DFT results

In the lab, PbYb2 (Pnma) shows a formation enthalpy of -174.6 kJ/mol (298 K, Knudsen effusion mass spectrometry). According to r²SCAN, PbYb2 (space group P63/mmc, #194) has an E_hull of 0.0 meV atom⁻¹, an atomization energy per atom of 2.93 eV atom⁻¹, a total density of states (TDOS) at EF of 0.58 per eV per atom, an unenhanced Sommerfeld coefficient γ of 4.08 mJ/(mol K²), a theoretical density of 10.53 g/cc and a formation energy per atom including spin-orbit coupling of -0.637 eV atom⁻¹. According to r²SCAN, Cr3Ca8N8 (space group C2/m, #12) has an E_hull of 57 meV atom⁻¹, an atomization energy per atom of 4.46 eV atom⁻¹, a total density of states (TDOS) at EF of 0.28 per eV per atom, an unenhanced Sommerfeld coefficient γ of 12.3 mJ/(mol K²) and a theoretical density of 3.19 g/cc.